Computed values

tetragonal TiTaW2 in P4/mmm; PBE (remark: doubtful: it includes the strain energy of another functional's geometry); enthalpy of formation: 0.0 eV per atom
hexagonal dipotassium disulfide in P-62m; r²SCAN+rVV10; enthalpy of formation: -1.1 eV per atom; vs expt.: formation enthalpy -432 kJ/mol, or -1.12 eV/atom (powder, 298.15 K, National Bureau of Standards selected value from evaluated thermochemical measurements)
rhombohedral La2NiAlO6 in R32; r²SCAN+U; enthalpy of formation: -3.1 eV per atom
CoNiSn2 in P4/mmm; r²SCAN; enthalpy of formation: 0.2 eV per atom